Calculated properties

Compound & Space group & System & Functional & Remark & Result & observed \\
\hline
ZrFe2P2 & Pnma & - & r2SCAN & - & K0 222 GPa & - \\
BaSrO2 & Pmmn & - & r2SCAN & - & formation enthalpy -2.8 eV atom⁻¹ & - \\
cadmium indium selenide & I-42m & - & r2SCAN+rVV10 & - & net spin moment 0.0 μB per atom & - \\
MgSn2WO6 & R3m & - & r2SCAN+rVV10 & - & theoretical density 6.94 g/cm3; energy relative to competing phases 148 meV/atom; cohesive energy (E_coh) 5.48 eV atom⁻¹ & - \\
CuMnS2 & I-42d & - & PBE & - & maximum on-site magnetic moment 3.58 μ_B; μ0M 0.62 T; abs((N_↑ − N_↓)/(N_↑ + N_↓)) at EF 100 %; energy change from FM to the most stable non-FM ordering 15 meV per magnetic atom & - \\
CsHf3Te2 & P4/mmm & (001) surface & r2SCAN+rVV10 & - & surface energy 0.3 J m⁻² & - \\
wurtzite manganese monotelluride & - & - & r2SCAN & - & theoretical density 4.81 g/cm3; cohesive energy (E_coh) 3.33 eV atom⁻¹ & MnTe (P63/mmc): cohesive energy = 585 kJ/mol, or 3.03 eV per atom (heats of formation); MnTe (hexagonal, P63/mmc): density = 6 g/cm³ (298 K) \\
KMnBi & P4/nmm & - & r2SCAN+rVV10 & - & maximum on-site magnetic moment 4.34 μ_B; μ0M 0.00 T; energy change from FM to the most stable non-FM ordering -247 meV per magnetic atom & ordered moment = 4.5 μB (powder, for Mn, 8.5 K, neutron diffraction) \\
AlSbO3 & R-3 & - & rev-vdW-DF2 & - & theoretical density 4.57 g/cm3; energy relative to competing phases 12 meV/atom & - \\
CaCuF4 & I4/mcm & - & r2SCAN & - & shear modulus 39 GPa; modulus of elasticity 101 GPa & - \\
rock salt lanthanum monotelluride & - & -3% biaxial strain in the (111) plane & PBEsol & - & lowest optical phonon frequency at Γ (imaginary shown as negative) 156.7 cm^-1; ρph(300 K) in the ab plane 20.39 micro-ohm cm; c-axis electron-phonon resistivity at room temperature 20.44 micro-ohm cm; electron-phonon coupling constant λ 0.338; 300 K electron mean free path 7.214 nm & unstrained LaTe (NaCl type, Fm-3m): resistivity = 50 μΩ cm \\
zinc blende aluminium arsenide & F-43m & +1.5% biaxial strain in the (110) plane & r2SCAN+D3(BJ) & without LO-TO splitting & maximum zone-center phonon frequency (no LO-TO splitting) 358 cm^-1 & unstrained AlAs (zinc blende, F-43m): highest zone-centre phonon = 363 cm⁻¹ (Raman) \\